Computed values

PET-OMAD-S (machine-learned potential) gives trigonal ZnCdSeTe (P3m1) an elastic constant C44 of 15.48 GPa, a Poisson's ratio (Hill average) of 0.335, a longitudinal speed of sound in a polycrystal of 3.533 km/s, a transverse speed of sound in a polycrystal of 1.761 km/s and an elastic Debye temperature of 193.5 K. In experiments on PbMoO4 (I41/a), the C44 is 26.4 GPa (experiment of Gabrielyan 1975), the Poisson's ratio is 0.35, the longitudinal speed of sound is 3630 m/s, the transverse speed of sound is 1.899 km/s (298 K, Hill average from single-crystal elastic constants, ultrasonic pulse) and the Debye temperature is 190 K (from elastic constants). PET-OMAD-S (machine-learned potential) gives wulfenite (lead molybdate) (I41/a) an elastic constant C44 of 23.86 GPa, a highest zone-centre vibration of the computed cell of 847.8 cm⁻¹, a Poisson's ratio (Hill average) of 0.342, a longitudinal speed of sound in a polycrystal of 3.857 km/s, a transverse speed of sound in a polycrystal of 1.891 km/s and an elastic Debye temperature of 257.9 K.